First-principles data

cubic Y₆Mg₂₃S [No. 225]
functional: DFT (r2SCAN)
absorption of a small sphere in water (400 to 700 nm): 14 μm²/μm³
absorption of a small sphere in water (700 to 1350 nm): 3.8 μm²/μm³

Fm-3m LaSb(100) on Fm-3m Rh(111)
functional: r2SCAN+rVV10
work of separation: 2.74 J/m²
shortest distance across: 2.62 Å
contact potential: -1.42 eV

Rb4InHf3SbO12 [P3m1]
functional: DFT (r2SCAN)
net magnetic moment: 0.00 μB per atom

TiMoC2 [R-3m]
functional: DFT (r2SCAN)
shear modulus: 219 GPa
Young's modulus: 531 GPa

RbTaOI4 [C2]
functional: r2SCAN+rVV10
electron mass within layers: 1.2 m_e
electron density of states mass: 2.5 m_e
effective density of conduction states at 300 K: 9.6e+19 per cm³
distance to the next conduction band: 0.74 eV
hole mass: 0.95 m_e
hole mass within layers: 0.68 m_e

monoclinic Ir₂Ga₉ [No. 7]
functional: DFT (r2SCAN)
elastic constant (C44): 65.0 GPa
elastic constant (C55): 45.3 GPa
elastic constant (C66): 64.7 GPa
elastic constant (C15): -12.9 GPa
elastic constant (C25): 0.7 GPa
elastic constant (C35): -16.0 GPa

orthorhombic Bi₂CuMnS₅ [No. 36]
functional: DFT (r2SCAN)
nearest neighbours (Cu–S): 2.25 Å
nearest neighbours (Mn–S): 2.41 Å
nearest neighbours (Bi–S): 2.58 Å

MgGa2C2 [P-3m1]
functional: DFT (r2SCAN)
density: 5.25 g/cm³
energy above competing phases: 375 meV/atom
cohesive energy: 4.24 eV/atom

hexagonal CaRh₃B₂ [No. 191], (0001) face, outermost layer half a plane of Rh, subsurface CaB₂
functional: DFT (r2SCAN)
surface energy: 2.18 J/m²

rhombohedral ordered Ga₀.₄Al₀.₆N [No. 160]
functional: M06
calculated band gap: 5.00 eV
measured: Ga0.4Al0.6N (alloy, wurtzite, P63mc): band gap = 4.72 eV (film, 295 K, optical transmission)

tetragonal BaAg₄Sb₂ [No. 136]
functional: DFT (PBEsol)
remark: without LO-TO splitting
highest zone-center phonon frequency: 152 cm⁻¹

orthorhombic V₃SiC [No. 62]
functional: DFT (r2SCAN)
shear modulus: 139 GPa
Young's modulus: 346 GPa
Poisson ratio: 0.25
density: 5.63 g/cm³
hydrostatic bulk modulus: 228 GPa
universal anisotropy index: 0.29

chalcopyrite CuInS₂
functional: DFT (PBEsol)
volume: 20.8 Å³ per atom
measured: volume = 21.04 Å³/atom (diffraction)

film of MgSiN₂ (120) (Pna2₁) on AlGaN₂ (010) (Pmc2₁) [wurtzite (10-10)], fit 4
functional: r2SCAN+rVV10 with HSE06 band edges
valence offset (film less substrate): -0.390 eV
conduction offset (film less substrate): 0.809 eV

monoclinic Pa₂PuS₆ [No. 12]
functional: r2SCAN+rVV10
electrons per atom (filled shells, S 3p): 4.4
band centre from the Fermi level (filled shells, S 3p): -3.41 eV

trigonal Ca₃Sb₂ [No. 164]
functional: DFT (PBEsol)
calculated smallest direct gap: 0.943 eV

orthorhombic Li₄Ca(BO₃)₂ [No. 58], B vacancy (V_{B})
functional: r2SCAN with HSE06 band edges
unpaired electrons (charge +2): 1
unpaired electrons (charge +1): 0.00
unpaired electrons (charge 0): 1
unpaired electrons (charge -1): 0.00
unpaired electrons (charge -2): 1
unpaired electrons (charge -3): 0.00

YMnSe3 [Pnma]
functional: DFT (r2SCAN)
nearest neighbours (Mn–Se): 2.52 Å
nearest neighbours (Y–Se): 2.97 Å

tetragonal LaAgMo₂O₈ [No. 82], under 5 GPa
functional: DFT (PBEsol)
remark: without LO-TO splitting
highest zone-center phonon frequency: 879 cm⁻¹

monoclinic AgSnAsTe₃ [No. 11]
functional: HSE06+SOC
undoped carriers of each sign (300 K): 8.1e+14 per cm³
undoped carriers of each sign (600 K): 6.2e+17 per cm³
undoped carriers of each sign (900 K): 7.6e+18 per cm³

monoclinic La₂RhIr [No. 11]
functional: DFT (r2SCAN)
resistivity times mean free path along worst axis: 42.9 ×10⁻¹⁶ Ω m²

film of RbAgO (101) (I4/mmm) on BeSe (110) (F4̄3m), fit 2
functional: r2SCAN+rVV10 with HSE06 band edges
valence offset (film less substrate): 0.937 eV
conduction offset (film less substrate): 0.482 eV

triclinic Mg(AsF₆)₂ [No. 2]
functional: r2SCAN and r2SCAN+rVV10
electronic permittivity: 2.05
ionic permittivity: 1.94
refractive index: 1.43
birefringence: 0.002
reflectance below the gap: 0.032
electronic polarisability: 10.9 Å³ per formula unit

triclinic Ca₄Ti₄GeSi₃O₂₀ [No. 1]
functional: DFT (r2SCAN)
remark: without LO-TO splitting
highest zone-center phonon frequency: 992 cm⁻¹

C49-TiSi2 on InAlAs2(001)
functional: r2SCAN with HSE06 band edges
remark: this method failed a lab check: a barrier's change between two contacts on one III–V crystal; this method failed a lab check: a barrier's change between two nitrides or other such compounds on Si or Ge
electron barrier: 0.50 eV
hole barrier: 0.86 eV

orthorhombic ScMn₂ [No. 63]
functional: DFT (r2SCAN)
magnetisation: 0.013 T
spin polarisation at Fermi level: 25 %

hexagonal Ba₆Y₂Ti₄O₁₇ [No. 194]
functional: DFT (r2SCAN)
formation energy: -3.44 eV per atom

monoclinic KOsONCl₅ [No. 11]
functional: r2SCAN+rVV10
sizes of spin moments (with spin-orbit coupling, Os): 0.37 μB

sulvanite-type Cu₃NbS₄
functional: revPBE
formation energy: -0.59 eV per atom

orthorhombic ordered MnGa₀.₅Al₀.₅ [No. 47]
functional: DFT (r2SCAN)
formation energy: -0.28 eV per atom

SrY2Si3O10 [P-1]
functional: DFT (r2SCAN)
vibrational free energy (50 K): 83 meV/atom
vibrational free energy (100 K): 82 meV/atom
vibrational free energy (200 K): 74 meV/atom
vibrational free energy (298 K): 59 meV/atom
vibrational free energy (600 K): -18 meV/atom
vibrational free energy (1000 K): -174 meV/atom

tetragonal Y₂RuAu [No. 123]
functional: DFT (r2SCAN)
electrons per atom (filled shells, Y 4d): 2.1
band centre from the Fermi level (filled shells, Y 4d): -2.29 eV
electrons per atom (filled shells, Ru 4d): 7.5
band centre from the Fermi level (filled shells, Ru 4d): -1.57 eV
electrons per atom (filled shells, Au 5d): 9.5
band centre from the Fermi level (filled shells, Au 5d): -5.32 eV